Simulation summary

La₇Pt₂Au₂ [#44] | r2SCAN | magnetic polarization J: 0.037 T | spin polarization at the Fermi level: 7 %
alpha-trigermanium tetranitride, Al_Ge, equilibrated with the material's decomposition phases, lattice site 6c (0.09, 0.83, 0.3) | r2SCAN with HSE06 band edges | E_form at the VBM (q = 0): 1.53 eV | E_form at the VBM (q = -1): 2.45 eV
Sr4Ga2O7 [P21/c] | r2SCAN | B_0: 75 GPa
AgGa₃Al₂ [#12] | r2SCAN | formation energy per atom: 0.09 eV per atom
C15 ZrMo₂ [#227] | r2SCAN+D4 | formation energy per atom: -0.12 eV per atom [lab value: formation enthalpy -17.4 kJ/mol (powder, high-temperature direct synthesis calorimetry)]
(001)-oriented AuAg surface [#51], film 15.0 angstroms in thickness | vdW-DF-cx (remark: doubtful) | DOS within ~0.2 eV of E_F: 0.280 states/eV per atom
NiCoGaO4 [P4122] | r2SCAN+U | m_e* (DOS): 1.5 m0 | conduction-band effective DOS at 300 K: 4.7e+19 cm^-3 | E(next same-spin CB) − E(lowest CB): 0.00 eV | m_h*: 4.0 m0 | effective hole mass for density of states calculations: 6.1 m0 | effective density of states in the valence band at 300 K: 3.8e+20 cm^-3
IrAl₅ [#140], neutral Krᵢ, supercell of 24 atoms | r2SCAN+SOC | DOS within ~0.4 eV of E_F: 0.231 states/eV per atom
YGa₅ [#65] | r2SCAN | L*: 91 | a* (CIELAB colour): 0.00 | b* value: 2 | chroma (C*_ab): 2
4H-SiC [P63mc], Mg on Si's site next to S on C's site | HSE06 (remark: shallow levels aren't counted) | max. stable charge state: 1 e | lower limit of the stable charge-state range: 0 e
MgPO₃ [#148] | r2SCAN | effective mass of electrons: 0.87 m0
ZrSb [Cmcm] | rev-vdW-DF2 | formation energy per atom: -0.73 eV per atom
BaNb₂O₆ (barium metaniobate) [#55], N_O, 4h site at (0.11, 0.8, 0.5), under the most favorable growth conditions for the defect | r2SCAN with HSE06 band edges | E_form at the VBM (q = 0): 2.59 eV | E_form at the VBM (q = -1): 4.23 eV
FeVO₄·H₂O [#2] | r2SCAN+U and HSE06 | electronic part of the relative permittivity (ε_el): 4.06 | vibrational part of the static dielectric constant: 7.89 | RI: 2.01 | birefringence magnitude: 0.093 | electronic zero-frequency reflectivity R(0): 0.113 | electronic polarisability: 11.5 Å³ per formula unit
RhPdP [#216] | r2SCAN | Re(ε) at 633 nm: -5.0 | imaginary part of the dielectric constant at a wavelength of 633 nm: 19
ZnS [P3m1], holes | r2SCAN + SOC | S at carrier concentration 1e+18 cm⁻³ and T = 300 K: 550 μV/K | S at carrier concentration 1e+19 cm⁻³ and T = 300 K: 354 μV/K | S at carrier concentration 1e+20 cm⁻³ and T = 300 K: 178 μV/K | S at carrier concentration 1e+21 cm⁻³ and T = 300 K: 66 μV/K
LaFe₂SnO₆ [#1] | r2SCAN+U | magnetic polarization J: 0.094 T
C₆H₈O₄ [#1] | r2SCAN+rVV10 | VB1–VB2 splitting: 0.59 eV
ordered Zr₀.₅Ti₁.₅Ta [#123] | PBEsol | lowest zone-center optical phonon frequency (negative if imaginary): 66.93 cm^-1
Mg₂ScSn [#123], +2.4% (001) biaxial strain, out-of-plane dimension fixed | r2SCAN | lowest zone-center optical phonon frequency (negative if imaginary): 136.6 cm^-1
In₂GaAs₂Sb [#164] | r2SCAN | cell parameter a: 3.967 angstrom | unit-cell edge length c: 10.25 angstrom | calculated density: 6.785 g/cm³ | mean nearest-neighbour (NN) spacing: 2.806 angstrom | shortest center-to-vertex distance in the Sb coordination polyhedron: 3.077 angstrom | longest Sb–X distance (X = first-shell neighbor): 3.077 angstrom
ZrNbAs [#139] | r2SCAN | Nb NQCC (absolute value): 65.1 MHz | highest pure quadrupole resonance frequency of niobium: 10.8 MHz | main component V_zz of the EFG tensor at As: 0.44 ×10²¹ V/m² | EFG asymmetry parameter η at the As site: 0.00 | As NQCC (absolute value): 3.33 MHz | highest pure quadrupole resonance frequency of arsenic: 1.67 MHz
La₂Pt₃Pd₄ [#69] | MACE-MPA-0 (machine-learned potential) | formation energy per atom: -0.80 eV per atom
In₃Ga₂AsSb₄ [#5], Ge_Ga (site 2 of 2), 1/6 substitution | HSE06 (remark: doubtful) | substitution energy: 1.34 eV
BeGeAs2 [I-42d], interstitial As | r2SCAN with HSE06 band edges | E_ZPL (hole capture, initial charge -1): 0.66 eV | Franck-Condon shift d_FC for capture of a hole by a center of charge -1: 0.19 eV | average phonon energy ⟨ħω⟩ for hole trapping at a defect of charge -1: 25 meV | lower limit of the Huang-Rhys parameter for hole capture at q = -1: 7.5 | classical energy barrier for hole capture by multiphonon emission at charge -1: 0.29 eV | photoluminescence peak energy for radiative recombination of a valence-band hole with the defect in charge state -1: 0.47 eV
Sr₅In₂As₆ [#55] | r2SCAN+rVV10 | effective mass of electrons: 0.31 m0
(001)-oriented stannite Ag₂CdGeSe₄ surface, terminated by a half-occupied layer of Ag, with 2 Se beneath | r2SCAN+rVV10 | direction-averaged surface stress (tensile positive): 0.2 N/m
NpNi₄Hg [#216] | r2SCAN | theoretical band gap in the presence of spin-orbit coupling: 0.00 eV
Ca2Pt4Si3Sb [P-4m2] | r2SCAN | G: 29.6 GPa | modulus of elasticity in tension: 82.4 GPa | lateral contraction ratio ν: 0.39 | calculated density: 9.47 g/cm³ | bulk modulus: 125 GPa | elastic anisotropy index Aᵁ: 0.78
a-Si₀.₅B₀.₄₁Zr₀.₀₉O₁.₇₉ | r2SCAN+rVV10 (remark: a learned potential made the glass) | harmonic lattice specific heat C_V at 500 K: 0.957 kJ/(kg K) | harmonic lattice specific heat C_V at 600 K: 1.03 kJ/(kg K)
Au₂Co₂TeO₆ [#12] | optB86b-vdW+SOC | DOS within ~0.4 eV of E_F: 0.552 states/eV per atom | largest local magnetic moment (spin contribution): 2.522 μB | maximum magnitude of the site-projected orbital moment: 0.217 μB
alpha-Li₂MnSnS₄, 300 K | r2SCAN | lattice thermal conductivity along the a axis: 4.7 W/(m K) | κ_ph ∥ b: 5.5 W/(m K) | κ_L,c: 7.3 W/(m K)